Computed values

Tersoff (force field) gives 8H-SiC (-3% uniaxial strain along [1-100]) an atomic volume of 10.2 A^3/atom. In the lab, unstrained SiC (8-layer polytype, P63mc) shows a volume of 10.34 Å³/atom (diffraction).
r2SCAN+rVV10 predicts that monoclinic Rb2Y2ZrSe6 (No. 12) has a hole eff. mass (b direction) of 0.46 m_0, a mh* along a of 0.47 m_0 and a hole effective mass perpendicular to the ab plane of 13 m_0.
r2SCAN+D3(BJ) gives monoclinic SiSSe (No. 12) (-4.5% biaxial strain in the (001) plane, other dimensions held) a minimum optical phonon frequency ω_min at the Γ point (imaginary modes negative) of 69.74 cm⁻¹.
r2SCAN+rVV10 with HSE06 band edges gives Fm-3m Ca(100) on I-42d MgGeP2(001), fit 3 (remark: this method failed a lab check: a barrier's change between two metals on one substrate) an Ec − EF at the interface of 0.315 eV and an EF − Ev at the interface of 1.77 eV.